Calculated properties

ordered Hf0.5Ti0.5Se2 (space group P2/m, no. 10) / r²SCAN with spin–orbit coupling (remark: The undoped crystal's own electrons and holes change the coefficient by 10 μV/K or more up to 10¹⁹ per cm³ at 300 K, up to 10²⁰ at 600 K and up to 10²⁰ at 900 K, and the second set's often at heavier doping and lower temperature too. Those values hang on the overlap, and on giving electrons and holes the same relaxation time. r2SCAN can close a real gap. HSE06 gives these bands a gap of 0.27 eV) / intrinsic carrier density at 300 K: 3e+19 cm⁻³ / intrinsic carrier density at 600 K: 8.2e+19 cm⁻³ / intrinsic carrier density at 900 K: 1.7e+20 cm⁻³
Bi2Se3(0001)/NiTiO3(0001) heterointerface / r²SCAN+rVV10 with HSE06 band edges / VBM of Bi2Se3 relative to NiTiO3: 0.642 eV / CBM of Bi2Se3 relative to NiTiO3: -3.30 eV
rhombohedral GeTe, I_Te defect / HSE06 (remark: further charges may be stable) / (+/0) level relative to the valence band maximum: 0.73 eV / (+/0) level's depth below the conduction band minimum: 0.00 eV
SrMg(SO4)2 (space group R-3, no. 148), electron carriers / r²SCAN with spin–orbit coupling / maximum S²σ/τ at 300 K: 2.9 ×10¹⁰ W/(m K² s) / maximum S²σ/τ at 600 K: 10 ×10¹⁰ W/(m K² s) / maximum S²σ/τ at 900 K: 23 ×10¹⁰ W/(m K² s)
La2Pt2Au3 (space group C2/m, no. 12) / r2SCAN / E_f: -0.9 eV per atom
ZrVAl (space group P4mm, no. 99) / r2SCAN / worst-axis ρ_0λ: 47.2 ×10⁻¹⁶ Ω m² / degree of spin polarization of the current: 9 %
GaPO4 (space group I-4, no. 82) / PBEsol+U / cell volume per atom: 14 Å³ per atom; vs expt.: GaPO4 (P3121): volume 12.74 Å³/atom (293 K, diffraction)
K2Li2PtO4 (space group C2/m, no. 12) / HSE06 / calculated E_gap: 3.1 eV